Calculated properties

[r²SCAN] Pd4CuGa (#65): energy above hull = 0.0 meV/atom, cohesive energy = 4.25 eV/atom, states at Fermi level = 0.33 per eV per atom, unenhanced Sommerfeld coefficient = 4.62 mJ/(mol K²), density = 10.97 g/cm³
[r²SCAN] Rb2LaZn3F12 (#166): energy above hull = 47 meV/atom, cohesive energy = 4.10 eV/atom, states at Fermi level = 0.41 per eV per atom, unenhanced Sommerfeld coefficient = 17.5 mJ/(mol K²), density = 4.47 g/cm³
[r²SCAN] TiZn3 (#194): energy above hull = 5 meV/atom, cohesive energy = 2.49 eV/atom, states at Fermi level = 0.48 per eV per atom, unenhanced Sommerfeld coefficient = 4.48 mJ/(mol K²), density = 7.03 g/cm³
[r²SCAN] Ti4ON3 (#221): energy above hull = 59 meV/atom, cohesive energy = 6.59 eV/atom, states at Fermi level = 0.47 per eV per atom, unenhanced Sommerfeld coefficient = 8.88 mJ/(mol K²), density = 5.44 g/cm³
[r²SCAN] Sc6Mg2O (#225): energy above hull = 52 meV/atom, cohesive energy = 4.07 eV/atom, states at Fermi level = 0.81 per eV per atom, unenhanced Sommerfeld coefficient = 17.28 mJ/(mol K²), density = 2.95 g/cm³
[r²SCAN] CuSc6Se5 (#12): energy above hull = 2 meV/atom, cohesive energy = 4.96 eV/atom, states at Fermi level = 0.28 per eV per atom, unenhanced Sommerfeld coefficient = 7.9 mJ/(mol K²), density = 4.97 g/cm³
[r²SCAN] amorphous Zr68P18Cu14 (remark: a learned potential made the glass): states at Fermi level = 0.83 per eV per atom, bare Sommerfeld coefficient = 2.4 ×10⁻⁴ k_B/K per atom
[PBEsol+DMFT] Ta4Mn (I4/m): electronic heat capacity coefficient γ = 10.490 mJ/(mol K²)
[PET-OMAD-S (machine-learned potential)] Ga4As3Bi (P-43m): lowest optical phonon at the zone centre (negative if imaginary) = 53.73 cm⁻¹, mean linear thermal expansion coefficient at 300 K = 5.980 10⁻⁶/K, mean Grüneisen parameter at 300 K = 0.626, heat capacity at constant pressure at 300 K = 189.52 J/(mol K), entropy at 298.15 K = 294.40 J/(mol K)
[r2SCAN, harmonic] Ti2Fe2Ir2ZnSi (P-4m2): vibrational entropy at 298 K by r2SCAN = 206.4 J/(mol K), highest phonon at Γ without the LO shift by r2SCAN = 399 cm⁻¹, most imaginary phonon (negative, or 0 if there is none) by r2SCAN = 0 cm⁻¹, lowest optical phonon at Γ (negative if imaginary) by r2SCAN = 120 cm⁻¹, mean phonon frequency by r2SCAN = 227 cm⁻¹, zero-point energy by r2SCAN = 42.3 meV per atom
[r2SCAN+U] In2MoSbO8 (Cmmm): isochoric heat capacity (50 K) = 30 J/(mol K), isochoric heat capacity (100 K) = 88 J/(mol K), isochoric heat capacity (200 K) = 175 J/(mol K), isochoric heat capacity (298 K) = 224 J/(mol K), isochoric heat capacity (600 K) = 276 J/(mol K), isochoric heat capacity (1000 K) = 290 J/(mol K)
[r²SCAN] SrPd4Sb2 (#136): energy above hull = 31 meV/atom, cohesive energy = 4.00 eV/atom, states at Fermi level = 0.46 per eV per atom, unenhanced Sommerfeld coefficient = 7.63 mJ/(mol K²), density = 8.91 g/cm³, formation energy with spin-orbit coupling = -0.664 eV/atom
[r²SCAN] Pd14AgSe (#38): energy above hull = 64 meV/atom, cohesive energy = 3.93 eV/atom, states at Fermi level = 1.17 per eV per atom, unenhanced Sommerfeld coefficient = 44.0 mJ/(mol K²), density = 11.35 g/cm³
[PBEsol+DMFT] copper(II) cyanamide (CuCN2) (#63), fixed NiCN2 cell: electronic heat capacity coefficient γ = 5.368 mJ/(mol K²)
[r2SCAN+rVV10] BiAlS3 (#14): vibrational entropy (50 K) = 20.5 J/(mol K), vibrational entropy (100 K) = 52.5 J/(mol K), vibrational entropy (200 K) = 109.0 J/(mol K), vibrational entropy (298 K) = 151.5 J/(mol K), vibrational entropy (600 K) = 233.0 J/(mol K), vibrational entropy (1000 K) = 296.0 J/(mol K)
[r²SCAN] Pt9AgGa2 (P4/mmm): energy above hull = 51 meV/atom, cohesive energy = 5.26 eV/atom, states at Fermi level = 0.94 per eV per atom, unenhanced Sommerfeld coefficient = 26.5 mJ/(mol K²), density = 18.26 g/cm³, formation energy with spin-orbit coupling = -0.256 eV/atom
[r²SCAN] Au3In2 with Ni on 1 of 12 Au sites: volume change on forming from the elements = -0.152 %, heat of formation = -0.207 eV/atom, energy above competing phases = 0.0053 eV/atom
[self-consistent phonons (a learned potential corrected by r2SCAN, on DFT's structure as the potential relaxed it when warm)] chalcopyrite silver gallium ditelluride (AgGaTe2): vibrational entropy at 300 K by SCPH in a potential corrected to r2SCAN = 179.2 J/(mol K), vibrational free energy at 300 K by SCPH in a potential corrected to r2SCAN = -59.2 meV per atom, volume at 300 K by SCPH in a potential corrected to r2SCAN = 31.00 Å³ per atom, anharmonicity σ at 300 K by SCPH in a potential corrected to r2SCAN = 0.283 [observed: standard entropy = 186.8 J/(mol K) (298 K, EMF), volume = 29.51 Å³/atom (diffraction)]
[r²SCAN] La2Cu3 (Cmce): energy above hull = 52 meV/atom, cohesive energy = 4.04 eV/atom, states at Fermi level = 0.70 per eV per atom, unenhanced Sommerfeld coefficient = 8.25 mJ/(mol K²), density = 7.44 g/cm³
[PBEsol+DMFT] C32H22CuN8O4S4 (P1), at 2 GPa: electronic heat capacity coefficient γ = 35.78 mJ/(mol K²)
[r²SCAN] SrAg2In2 (#62): energy above hull = 25 meV/atom, cohesive energy = 2.81 eV/atom, states at Fermi level = 0.50 per eV per atom, unenhanced Sommerfeld coefficient = 5.85 mJ/(mol K²), density = 7.02 g/cm³
[PBEsol+DMFT] Na2AlNiO4 (#10) (remark: not the ground state): electronic heat capacity coefficient γ = 43.024 mJ/(mol K²)
[r²SCAN] Sc3Ag2 (I4/mmm): energy above hull = 19 meV/atom, cohesive energy = 3.77 eV/atom, states at Fermi level = 0.72 per eV per atom, unenhanced Sommerfeld coefficient = 8.45 mJ/(mol K²), density = 5.55 g/cm³
[PBEsol+DMFT] NiAsTe (#31), fixed NiAsSe cell: electronic heat capacity coefficient γ = 3.777 mJ/(mol K²)
[r²SCAN] Cr5Ga (#65): cohesive energy = 3.41 eV/atom, states at Fermi level = 0.04 per eV per atom, unenhanced Sommerfeld coefficient = 0.54 mJ/(mol K²), density = 6.84 g/cm³
[PET-OMAD-S (machine-learned potential)] Ge2Si3 (Imma): lowest optical phonon at the zone centre (negative if imaginary) = 68.13 cm⁻¹, mean linear thermal expansion coefficient at 300 K = 2.555 10⁻⁶/K, mean Grüneisen parameter at 300 K = 0.359, heat capacity at constant pressure at 300 K = 106.60 J/(mol K), entropy at 298.15 K = 128.95 J/(mol K)
[r²SCAN] ScRhIn (#62): energy above hull = 71 meV/atom, cohesive energy = 4.71 eV/atom, states at Fermi level = 0.37 per eV per atom, unenhanced Sommerfeld coefficient = 2.64 mJ/(mol K²), density = 7.59 g/cm³
[PBEsol+DMFT] VSi (#198), fixed WSi cell: electronic heat capacity coefficient γ = 3.190 mJ/(mol K²)
[PBEsol+DMFT] RhRu7 (#225): electronic heat capacity coefficient γ = 23.576 mJ/(mol K²)
[r²SCAN] Sc6PtBi2 (P-62m): energy above hull = 14 meV/atom, cohesive energy = 4.60 eV/atom, states at Fermi level = 0.67 per eV per atom, unenhanced Sommerfeld coefficient = 14.22 mJ/(mol K²), density = 6.94 g/cm³, formation energy with spin-orbit coupling = -0.756 eV/atom
[r²SCAN] Sr2CuPtO6 (#148): energy above hull = 64 meV/atom, cohesive energy = 4.65 eV/atom, states at Fermi level = 0.47 per eV per atom, unenhanced Sommerfeld coefficient = 11.0 mJ/(mol K²), density = 7.26 g/cm³, formation energy with spin-orbit coupling = -1.644 eV/atom
[PBEsol+DMFT] CoAl5 (#164), (10-10) face, thickness t = 4.9 Å: electronic heat capacity coefficient γ = 18.096 mJ/(mol K²)